* MnOsSe2 (P-4m2): MS0 N(E) within ~0.2 eV of E_F 0.535 states/eV per atom, mean magnitude of the group velocity on the Fermi surface 4.309 10⁵ m/s, electron spin polarization in an energy window around E_F 28.76 %, largest atomic spin magnetic moment 3.021 Bohr magnetons
* ZnSb₂O₆ (P4₂/mnm): r2SCAN density 6.60 g/cc, decomposition energy ΔE_d (compound minus competing phases) -117 meV atom⁻¹, cohesive energy 4.23 eV per atom; vs observed: density = 6.635 g/cm³ (ordoñezite)
* La₃Ga₅ZrO₁₄ (P321): r2SCAN (remark: signs depend on the cell's orientation) piezoelectric coefficient d11 -2.4 pC/N, piezoelectric coefficient d14 3.2 pC/N
* BaSm2NiO5 (Immm): r2SCAN mean-field transition temperature T_MF without 4f moments 260 K, paramagnetic Curie temperature θ_p with 4f moments omitted -245 K, energy span of the magnon dispersion 73 meV, max. magnon speed 42 km/s
* Pd₃Te₂(021) [Cmcm]/AuSn(101̄0) [P6₃/mmc] stack: r2SCAN+rVV10 d_min (film–substrate) 2.58 Å, Φ(Pd₃Te₂) − Φ(AuSn) 0.433 eV
* BiSO (I4/mmm): BEEF-vdW volume per atom 19.7 Å³/atom
* La₃MgZn₄ (R3̄m): r2SCAN (remark: metallic, and in good metals electrons carry most of the heat) ratio of bulk modulus to shear modulus 2.25, v_l 3.62 km/s, transverse wave speed c_T 1.91 km/s, Debye-averaged speed of sound 2.14 km/s, Debye temperature (Θ_D) 219 K, κ_L,min 0.49 W m-1 K-1
* WAgNi₄ (F4̄3m): r2SCAN+rVV10 N(E) within ~0.2 eV of E_F 0.965 states/eV per atom
* Mg₂VN₃ (Cmc2₁), Al dopant on a Mg site: r2SCAN with HSE06 band edges emission FWHM at 300 K for hole capture in charge state 0 0.35 eV
* Ca2Ru2O7 (I41/amd), Zn substituting for Ru, 1 in 8: r2SCAN+rVV10 energy of substitution 1.51 eV
* Ba₄Mg₂BiAsSb₂ (Pm): r2SCAN formation enthalpy -1.09 eV per atom
* α-VTeO₄ (P2₁/c), at 300 K: r2SCAN+U+rVV10 Λ_median of heat-carrying phonons 32 nm, median speed of heat-carrying phonons 2.4 km/s, τ_median of heat-conducting phonons 12 ps
* Cs₂PbZnBr₆ (Fm3̄m): r2SCAN+rVV10 splitting of the top two valence bands 0.57 eV
* Sc₄Rh₅Ga (P4/mmm): r2SCAN bulk elastic modulus 160 GPa
* Y₆GeSe₄ (Cmcm): r2SCAN+rVV10 Se 4p orbital occupancy per atom 4.6, occupied Se 4p band centre relative to E_F -4.99 eV
* SrWF₆ (R3̄): r2SCAN+U shifted to the HSE06 gap calculated absorption threshold measured from the band-gap energy 4.06 eV, direct absorption edge (α = 10 μm⁻¹) 6.41 eV, direct-transition absorption coefficient α(589 nm) 0.00 per μm, ideal solar cell efficiency η (thickness L = 0.5 μm, direct absorption) 1.2 %
* Th2N2S (P-3m1), at 600 K: r2SCAN phonon thermal conductivity 7.8 W m-1 K-1, isotopically pure lattice thermal conductivity 7.8 W m-1 K-1, lattice thermal conductivity κ_L for 100 nm grains 5.1 W m-1 K-1, lattice thermal diffusivity 3.8 mm²/s, isochoric volumetric heat capacity 2.04 MJ/(m³ K), anharmonic phonon linewidth as a percentage of phonon frequency (weighted by heat capacity) 1.8
* CaIr4As12 (Im-3): r2SCAN formation enthalpy -0.52 eV per atom
* LaY₃Pt₂ (Pmc2₁): r2SCAN bulk elastic modulus 68 GPa
* Hf₂Ni₂GaBi (I4̄2d): r2SCAN shortest Hf–Ni distance 2.52 Å, shortest Ni–Ga distance 2.58 Å, shortest Ni–Bi distance 2.64 Å
* C₂H₇NO₃S (P2₁/c): HSE06 calculated smallest valence-to-conduction band separation at the same k-point 7.87 eV, calculated E_g^SOC 7.83 eV
* PdPt2Cu2 (Cmmm): r2SCAN palladium electric field gradient (EFG) asymmetry parameter 0.86, Pd quadrupolar coupling constant C_Q (absolute value) 12.4 MHz, highest NQR transition frequency for Pd 3.36 MHz, principal component of the electric field gradient at the copper site -1.49 ×10²¹ V/m², copper electric field gradient (EFG) asymmetry parameter 0.35
* PuRh₃ (Pm3̄m), +1.2% biaxial strain in the (111) plane: PBEsol volume per atom 15.4 Å³/atom; vs observed: unstrained PuRh3 (Pm-3m): volume = 16.51 Å³/atom (diffraction)
* HfZrAgAu (P4mm): r2SCAN average interband ε₂ between 800 and 2500 nm 16